r2SCAN run on Ca9B2C4Cl8 (space group Cmcm) finished: formation energy = -1.63 eV/atom
SevenNet-0 (machine-learned potential) run on cubic ordered Cs₀.₅K₀.₅VN₂ (space group F4̄3m, #216) finished: formation energy = -0.80 eV/atom
BLYP run on monoclinic manganese tetraboride (space group P2₁/c, #14) finished: formation energy = -0.21 eV/atom
r2SCAN run on hexagonal BaPd₆As₄ (space group P6̄m2, #187) finished: formation energy = -0.51 eV/atom
r2SCAN run on tetragonal WPt₉Ga₂ (space group P4/mmm, #123) finished: formation energy = -0.40 eV/atom
N12 run on orthorhombic Al₂Co₃RhNi₂ (space group Fmmm, #69) finished: formation energy = -0.31 eV/atom
r2SCAN run on FeSi-type PtGa finished: formation energy = -0.68 eV/atom [observed: formation enthalpy = -114.6 kJ/mol (298 K, direct synthesis calorimetry)]
r2SCAN run on tetragonal Tl₂BaTa₂O₇ (space group I4/mmm, #139) finished: formation energy = -2.64 eV/atom
r2SCAN+rVV10 run on monoclinic Pb₅SnBr₁₂ (space group C2/m, #12) finished: formation energy = -0.97 eV/atom
r2SCAN+rVV10 run on triclinic C₂₄H₄₆Cl₂P₂Pt (space group P1̄, #2) finished: formation energy = -0.20 eV/atom
r2SCAN run on orthorhombic divanadium phosphide (space group Pnma, #62) finished: formation energy = -0.87 eV/atom
r2SCAN run on tetragonal LaY₂Ag₃ (space group P4/mmm, #123) finished: formation energy = -0.30 eV/atom